Simulation summary

| Compound | Space group | Theory | Remark | Result | experiment |
|---|---|---|---|---|---|
| Mn3IrSi (manganese iridium silicide) | P213 | r²SCAN | - | ρ 9.20 g/cm³; cohesive energy (E_coh) 4.78 eV per atom; total density of states (TDOS) at E_F 0.43 per eV per atom | - |
| OsSe2 | P42/mnm | MACE-MPA-0 (machine-learned potential) | - | formation energy from the elements 0.03 eV per atom | OsSe2 (Pa-3): formation enthalpy -136 kJ/mol (powder, 298 K, torsion effusion decomposition pressures) |
| Nb8C7 | Fm-3m | r²SCAN | - | ρ 7.72 g/cm³; E_hull (compound itself excluded from the hull) 45 meV atom⁻¹; cohesive energy (E_coh) 7.62 eV per atom; total density of states (TDOS) at E_F 0.39 per eV per atom | - |
| Ge, doped with 10^20.25 cm⁻³ Ga, grown at 600 °C | - | VASP (PBEsol with hybrid band edges) | in holes, at the solubility limit | log10 of the maximum achievable doping in cm⁻³ 20.39 | - |